Within HSE06 hybrid DFT, Ba₂La₃NpN₆ in C2/m is found to have a calculated bandgap of 0.43 eV.
LiGeBr₃ in R3c was studied in HSE06 hybrid DFT, where its calculated bandgap equals 3.50 eV.
GaB₂As₂Sb in Imm2 (+1% (100) biaxial strain) was studied in mTASK, where its calculated bandgap equals 0.00 eV.
Within PBEsol0, BeZnS₂ in P3m1 (ε_[11̄00] = -1%, uniaxial) is found to have a calculated bandgap of 4.72 eV.
K₃RbAu₂Sb₂ in Pm was studied in HISS, where its calculated bandgap equals 1.56 eV.
orthorhombic strontium zirconate in Pnma was studied in HSE06 hybrid DFT, where its calculated bandgap equals 5.32 eV.
Within HSE06 hybrid DFT, YIrAl₄Si₂ in P4/mmm is found to have a calculated bandgap of 0.00 eV.
Ca4N2Se in Cmcm was studied in HSE06 hybrid DFT, where its calculated bandgap equals 1.75 eV.
A random substitutional alloy of Cu₂HgSnTe₃S in I4̄2m was studied in HSE06 hybrid DFT, where its calculated bandgap equals 0.41 eV.
As measured, Ba3SiO (Pnma) has a band gap of 0.62 eV (orthorhombic inverse perovskite, ceramic, 300 K, diffuse reflectance). Ba₃SiO in Pnma was studied in HSE06 hybrid DFT, where its calculated bandgap equals 0.47 eV.
Within HSE06 hybrid DFT, K₃SiSe₃ in C2/m is found to have a calculated bandgap of 3.66 eV.
Within MGGAC, a (100)-oriented Mg₂SnSiAs₄ surface in I4̄ (15.0-Å-thick slab) is found to have a calculated bandgap of 1.71 eV.
Within HSE06 hybrid DFT, C₁₀H₁₀S₈ in P1̄ is found to have a calculated bandgap of 2.63 eV.
Within GGA-PBEsol, MoPd₃ in R3̄m (strained +6.75% in shear between [11̄00] and [112̄0]) is found to have a calculated bandgap of 0.00 eV.
CaLaAuZn in F-43m was studied in HISS+SOC, where its calculated bandgap equals 0.00 eV.
Sr₃MnTi₂O₉ in P3̄m1 was studied in HSE06 hybrid DFT, where its calculated bandgap equals 3.34 eV.
Within PBEsol+D3(BJ), MgCd₃Te₂Se₂ in Cmm2 is found to have a calculated bandgap of 1.01 eV.
Within r²SCAN+D3(BJ), a (100)-oriented potassium cyanamide surface in C2/m (8.1-Å-thick slab) is found to have a calculated bandgap of 2.42 eV.
Measurements on RhP2 (P21/c) find an optical gap of 1.0 eV (300 K, direct, approximate). arsenopyrite-type RhP2 in P21/c was studied in HSE06 hybrid DFT, where its calculated bandgap equals 0.82 eV.
As measured, Gd2O2S (P-3m1) has an optical gap of 4.6 eV (roughly, at an unstated temperature). hexagonal Gd2O2S in P-3m1 was studied in HSE06 hybrid DFT, where its calculated bandgap equals 4.09 eV.
Ge₃Sn₁₁ in R3m was studied in HSE06 hybrid DFT, where its calculated bandgap equals 0.00 eV.
Within GW (G₀W₀@r²SCAN), KMgAs in P4/nmm is found to have a calculated bandgap of 2.52 eV.
VRuAs in Pnma was studied in HSE06 hybrid DFT, where its calculated bandgap equals 0.00 eV.
Within GW (G₀W₀@r²SCAN), Ge3Te2Se in P3m1 is found to have a calculated bandgap of 0.72 eV.
MgNb₂Rh₃Bi₃ in Cc was studied in HSE06 hybrid DFT, where its calculated bandgap equals 1.27 eV.
antiperovskite Mn₃IrN was studied in r2SCAN meta-GGA, where its calculated bandgap equals 0.00 eV.
Within DD-RSH-CAM with spin-orbit coupling, PbBAsO₅ in P3₁ is found to have a calculated bandgap of 6.35 eV.
Within HSE06 hybrid DFT, Hg₃SbI₃ in Pm is found to have a calculated bandgap of 1.08 eV.
ZrNiAuSi₂ in I4̄m2 (at the lattice parameters of ZrNiCuSi₂) was studied in HSE06 hybrid DFT, where its calculated bandgap equals 0.00 eV.
Within HSE06 hybrid DFT, Mg₂HfGeO₆ in R3 (ε_[0001] = +1.2%, uniaxial) is found to have a calculated bandgap of 5.88 eV.
WCl₃Br in C2/m (pressure: 1 GPa) was studied in PBE0, where its calculated bandgap equals 1.72 eV.
Within TPSS, Mg₃Nb₂Se₈ in C2/m is found to have a calculated bandgap of 1.38 eV.